Simulation summary

* olivine LiFePO4: r2SCANh (remark: in its own antiferromagnetic order) net magnetization 0.00 μ_B/atom [experimental value: saturation moment per atom 0.6286 μB (orthorhombic olivine, single crystal, in a saturating field, 5 K, pulsed-field magnetization)]
* RbMg2PuCl8 (space group P-1): r2SCAN+rVV10 net magnetization 0.42 μ_B/atom
* Co4Ni3 (space group Immm), (100) surface, 3.6 Å film: r2SCAN+rVV10 net magnetization 1.53 μ_B/atom
* LiV(HPO4)(PO4) (space group Pc): r2SCAN+U (remark: the magnetic order is undecided) net magnetization 0.08 μ_B/atom
* Mg2NiCl6 (space group C2/m): r2SCAN+U+rVV10 net magnetization 0.00 μ_B/atom
* La5YSn3 (space group P6_3/mcm): r²SCAN net magnetization 0.55 μ_B/atom
* Ni(SO4)2 (space group R3): r2SCAN+U net magnetization 0.24 μ_B/atom
* Nb14VRu (space group P4/mmm): r²SCAN net magnetization 0.00 μ_B/atom